Calculated properties

Q: What does TASK give for the gadolinium aluminum oxide GdAlO3 [R-3c, no. 167]?
A: The theoretical band gap is 5.44 eV.
Measurements on GdAlO3 (Pnma) find an optical gap of 7.08 eV (host exciton energy).

Task: estimate the r2SCAN with spin–orbit coupling result for electrons in the conduction band of 1T-PtSe2 (remark: The undoped crystal's own electrons and holes change the coefficient by 10 μV/K or more up to 10²⁰ per cm³ at 300 K, up to 10²⁰ at 600 K and up to 10²¹ at 900 K, and the second set's often at heavier doping and lower temperature too. Those values hang on the overlap, and on giving electrons and holes the same relaxation time. r2SCAN can close a real gap. HSE06 gives these bands no gap).
Answer: Seebeck coefficient at 300 K (doping 1e+18 per cm³) -56 μV/K, Seebeck coefficient at 300 K (doping 1e+19 per cm³) -59 μV/K, Seebeck coefficient at 300 K (doping 1e+20 per cm³) -80 μV/K and Seebeck coefficient at 300 K (doping 1e+21 per cm³) -82 μV/K

Q: What does r2SCAN+rVV10 give for P5SiTi2V [P212121, no. 19]?
A: The energy above competing phases is 84 meV/atom, the cohesive energy is 4.92 eV/atom and the states at Fermi level is 0.23 per eV per atom.

Task: estimate the M06-HF result for SrBiO3 [P21/c] (+3% biaxial strain in the (010) plane).
Answer: onset of strong absorption (10 per μm) 7.500 eV, reflectance at 589 nm 9.649 %, refractive index at 589 nm 1.901, extinction coefficient at 589 nm 0.000, refractive index at 193 nm 2.272 and extinction coefficient at 193 nm 0.000

Task: estimate the r2SCAN result for F2Ga2O4Si [Pnma, no. 62] (at 600 K).
Answer: lattice thermal conductivity 5.7 W/(m K), isotopically pure lattice thermal conductivity 5.7 W/(m K), lattice thermal conductivity in 100 nm grains 3.9 W/(m K), lattice thermal diffusivity 1.6 mm²/s, isochoric heat capacity 3.61 MJ/(m³ K) and heat capacity weighted anharmonic linewidth percent of frequency 3.1

Task: estimate the r2SCAN result for the barium nickel sulfide BaNiS2 [P4/nmm, no. 129].
Answer: Curie Weiss temperature -283 K

Task: estimate the r2SCAN result for the scandium tantalum niobium oxide ScTaNbO6 [P42nm, no. 102].
Answer: electrons per atom (filled shells, Sc 3d) 1.1, band centre from the valence band top (filled shells, Sc 3d) -5.88 eV, electrons per atom (filled shells, Ta 5d) 2.3, band centre from the valence band top (filled shells, Ta 5d) -6.85 eV, electrons per atom (filled shells, Nb 4d) 2.7 and band centre from the valence band top (filled shells, Nb 4d) -5.05 eV

Q: What does r2SCAN give for the magnesium iron boride MgFe22B6 [Fm-3m, no. 225]?
A: The electrons per atom (filled shells, Fe 3d) is 6.7, the band centre from the Fermi level (filled shells, Fe 3d) is -2.86 eV, the electrons per atom (filled shells, B 2p) is 3.0 and the band centre from the Fermi level (filled shells, B 2p) is -4.40 eV.

Q: What does HSE06 give for CdMg2S2Se4Zn3 [P1, no. 1]?
A: The longest distance from Mg to its first shell of neighbours is 2.596 Å.

Task: estimate the r2SCAN result for Cu3GeS2Se2 [Fmm2, no. 42].
Answer: plasma frequency 2.84 eV, rms Fermi velocity 3.25 ×10⁵ m/s, resistivity times mean free path 21.5 ×10⁻¹⁶ Ω m², lowest plasma frequency 2.64 eV, highest plasma frequency 3.15 eV and resistivity times mean free path along best axis 17.2 ×10⁻¹⁶ Ω m²

Task: estimate the r2SCAN result for intermetallic MgIr2Ga [P4/mmm, no. 123] (+1.5% biaxial strain in the (100) plane).
Answer: lowest optical phonon at the zone centre (negative if imaginary) 88.17 cm⁻¹

Q: What does LDA give for the scandium copper gallium oxide ScCu2GaO4 [P-3m1, no. 164]?
A: The formation energy is -2.06 eV/atom.

Q: What does HSE06 give for the scandium niobium oxide ScNbO4 [Pnc2, no. 30]?
A: The lattice constant a is 5.097 Å, the lattice constant b is 4.797 Å, the lattice constant c is 5.696 Å, the density is 4.813 g/cm³ and the mean distance to the nearest neighbour is 1.929 Å.

Task: estimate the PBEsol result for CuBe3AlO5 [R3m].
Answer: net magnetic moment 0.00 μB/atom

Task: estimate the HSE06 with spin–orbit coupling result for ZnSe/Cd0.3125Mg0.6875S on ZnSe(001).
Answer: electron barrier from the first layer into the second 0.037 eV, hole barrier from the first layer into the second 1.165 eV, theoretical first layer's gap 2.323 eV and theoretical second layer's gap 3.525 eV

Task: estimate the LDA result for intermetallic Y3NiCu2Al3 [P-62m, no. 189] (remark: doubtful: it includes the strain energy of another functional's geometry).
Answer: formation energy -0.51 eV/atom